Within r²SCAN+U+rVV10, Bi2CoO3(SO4) (Pbcm) (remark: without LO-TO splitting) is found to have an ω<sub>max</sub>(Γ) of 1121 1/cm. Within r²SCAN+rVV10, PtTe (R-3m) (remark: without LO-TO splitting) is found to have an ω<sub>max</sub>(Γ) of 179 1/cm. In the lab, PtTe (R-3m) shows a highest zone-centre phonon of 185.1 cm⁻¹ (film, Raman). Within r²SCAN+D3(BJ), GeSnS3Te (P3m1) (remark: without LO-TO splitting) is found to have an ω<sub>max</sub>(Γ) of 353 1/cm. Nb3Ag2 (I4/mmm) was studied in PBEsol (remark: without LO-TO splitting), where its ω<sub>max</sub>(Γ) equals 248 1/cm.